DFT results

Mg2Rh4TlSn in I41/amd; r2SCAN; calculated Eg 0.0 eV
NaCuTe in P4/nmm; HSE06; calculated Eg 1.7 eV
Co3Ni2Cu in P-3m1, double counting: fixed, kelvin: 600; PBEsol+DMFT at 600 K with a fixed double counting, paramagnetic; calculated paramagnetic-phase band gap from dynamical mean-field theory 0.0 eV; DFT+DMFT mass enhancement factor 2.0; γ per formula unit (DMFT) 60.7 mJ/(mol K²); largest long-lived local moment of the paramagnet along a single axis from dynamical mean-field theory 0.7 μ_B; largest equal-time local moment along one axis in DMFT 1.61 μ_B
K3TlO3 in P2_1/c; r2SCAN; volume 20 A^3/atom
Gd2AuCd11 in Pmc2_1; PBE+U; magnetic moment per atom 0.0 μB/atom
HgWO4 in I41/amd; HSE06; calculated Eg 4.2 eV
LiTiPdGa in F-43m; r2SCAN+rVV10; ΔEf -0.4 eV per atom
RbGa3S5 in I2_12_12_1; r2SCAN; O2 uptake by weight in the first reaction step 22.9 %
CsCu2S2 in I4/mmm; r2SCAN; volume 22 A^3/atom
BaAuPb in P-6m2; r2SCAN; density ρ 9.55 g/cm3; cohesive energy of the solid 3.48 eV per atom; density of states at the Fermi level 0.23 per eV per atom
Be2SiO4 in R-3; r2SCAN0; calculated Eg 9.2 eV [experiment: band gap = 8.5 eV (single crystal, 300 K, estimate from VUV reflection and luminescence excitation spectra)]
Na2AuAs in Cmcm; r2SCAN; high-frequency dielectric constant ε∞ (r2SCAN) 13.20
CaTiO3 in R3m; GW (G₀W₀@PBE); calculated Eg^dir 4.720 eV [experiment: CaTiO3 (orthorhombic perovskite, Pnma): smallest direct gap = 3.5 eV (Gamma-Gamma, approximate)]
SrPd2P2 in Fmmm; PBEsol; volume 17 A^3/atom [experiment: SrPd2P2 (I4/mmm): volume = 17.48 Å³/atom (diffraction)]
Pd4InSb3 in Imm2; r2SCAN+rVV10; density ρ 9.36 g/cm3; signed distance to the hull of all other phases (positive above) 0 meV atom⁻¹; cohesive energy of the solid 4.08 eV per atom; density of states at the Fermi level 0.38 per eV per atom
zirconium monosulfide in P4/nmm; rVV10; ΔEf -1.5 eV per atom
LiTlSe in P6_3/mmc; r2SCAN+rVV10; magnetic moment per atom 0.0 μB/atom
cubic Laves phase LuCo2; a learned potential, Reuss's bound at 300 K, on a structure that the potential relaxed and DFT didn't; MLFF Reuss bound on the bulk modulus at T = 300 K 115.5 GPa
SnSb4Te7 in P-3m1; HSE06; calculated min. direct gap 0.41 eV
MgAl2Si2 in P-3m1; r2SCAN; G 40 GPa; modulus of elasticity in tension 100 GPa
Sr5La2V2O11 in I4/mmm; r2SCAN+U; calculated min. direct gap 0.60 eV
K2AgNbS4 in Fddd; r2SCAN, of the electrons alone, at long wavelengths; optical birefringence 0.302; index of refraction 2.059
LiMnSnO4 in Imma; PBE; maximum local magnetic moment 3.18 μ_B; magnetization 0.00 T; FM stabilisation energy against the most favourable competing order -68 meV per magnetic atom
Al3PSb2 in I-4m2; HSE06@PBE; calculated Eg 1.5 eV
alpha-magnesium hydride in P4_2/mnm; PBEsol on HSE06 bands with spin–orbit coupling; electron mobility (directional average, 300 K) 171.2 cm²/Vs; electron mobility (⊥ c, 300 K) 162.8 cm²/Vs; electron mobility μe in the c direction at 300 K 188.0 cm²/Vs; electron mobility μe in the loading direction at T = 300 K 162.8 cm²/Vs; mean transverse electron mobility (⊥ to the loading axis, 300 K) 175.4 cm²/Vs
SnGe2O6(001) in C2/c, t_film = 10.6 Å; LAK; surface ionization potential (IP) 7.6 eV
uranyl metaborate in C2; r2SCAN+rVV10; G 37 GPa; modulus of elasticity in tension 91 GPa
KCuTi2S4 in R-3m; r2SCAN; density ρ 3.76 g/cm3; signed distance to the hull of all other phases (positive above) 116 meV atom⁻¹; cohesive energy of the solid 4.56 eV per atom; density of states at the Fermi level 0.32 per eV per atom
NiAs-type ScTe in P63/mmc; r2SCAN; ΔEf -1.3 eV per atom
Cs2HgTe2 in Pbam; PBE; calculated min. direct gap 1.70 eV
rutile stannic oxide in P4_2/mnm, under biaxial strain of +1.5% in the (001) plane; AM05; volume 13 A^3/atom [experiment: unstrained SnO2 (P42/mnm): volume = 11.92 Å³/atom (diffraction)]
CsSnP in P4/nmm; r2SCAN; harmonic average of the effective mass of holes over crystal directions 1.114 m0